Measurements on unstrained AuIn2 (Fm-3m) find a band gap of 0 eV (a metal, no gap). fluorite-type AuIn<sub>2</sub> ([111] axis strained uniaxially by +1.6%) was studied in HSE, where its calculated VBM–CBM gap equals 0.00 eV.

K<sub>2</sub>LiAgCl<sub>4</sub> in Imma was studied in r2SCAN+rVV10, where its average electron effective mass equals 0.44 mₑ.

A dilute Sr solute in beta1-Cu3Al in Fm-3m was studied in r²SCAN (remark: it replaces Al), where its heat of solution ΔH<sub>sol</sub> at the solubility limit equals 3.83 eV and its ΔV equals 19.3 Å³ per solute atom.

Within LDA, InAl<sub>2</sub>BN<sub>4</sub> in P-42m (5 GPa) is found to have a calculated VBM–CBM gap of 2.20 eV.

Within r2SCAN shifted to the HSE06 gap+SOC, Cs<sub>4</sub>CdBi<sub>2</sub> in R-3m is found to have a calculated energy difference ΔE (absorption onset minus band gap) of 0.60 eV, a threshold energy for direct absorption of 10 per micrometer of 1.68 eV and a theoretical maximum power conversion efficiency of a 0.5 μm thick solar cell from direct absorption of 16.2 %.

Co<sub>7</sub>Sb<sub>2</sub>O<sub>12</sub> in C2 was studied in r2SCAN+U, where its onset of opposite-spin states below the top of the valence band equals 0.46 eV and its opposite-spin conduction band edge above the CBM equals 0.01 eV.

the Mn<sub>2</sub>Rh<sub>3</sub>Ge (11-20) surface in P-3m1 (film thickness 8.5 Å) was studied in r²SCAN, where its work function φ equals 4.54 eV.

Within r2SCAN+rVV10, single-layer phosphorene on a W (111) electrode (remark: the sheet didn't stay whole) is found to have an unrelaxed interfacial cleavage energy of 5.916 J/m2, an interlayer spacing at the contact of 1.458 Å, a contact work function of 4.223 eV and a vacuum level shift on adding the 2D layer of 0.599 eV.

Valence-band holes in Mg<sub>6</sub>TiO<sub>8</sub> in Fm-3m was studied in r2SCAN+SOC, where its thermopower at 900 K for a doping level of 1e+18 cm⁻³ equals 880 μV/K, its thermopower at 900 K for a doping level of 1e+19 cm⁻³ equals 682 μV/K, its thermopower at 900 K for a doping level of 1e+20 cm⁻³ equals 483 μV/K and its thermopower at 900 K for a doping level of 1e+21 cm⁻³ equals 284 μV/K.

Fr<sub>2</sub>SeCl<sub>4</sub> in I4/mmm was studied in r2SCAN+rVV10, where its energy offset between the first and second valence bands equals 1.09 eV.

Electrons in BeGeAsP in I212121 was studied in HSE06+SOC, where its peak τ-scaled power factor σS²/τ at room temperature equals 7.6 ×10¹⁰ W/(m K² s), its peak τ-scaled power factor σS²/τ at 600 K equals 28 ×10¹⁰ W/(m K² s) and its peak τ-scaled power factor σS²/τ at 900 K equals 62 ×10¹⁰ W/(m K² s).

Within r²SCAN, Pd<sub>6</sub>PH<sub>3</sub> in P4mm is found to have a mean atomic volume of 11.3 Å³/atom.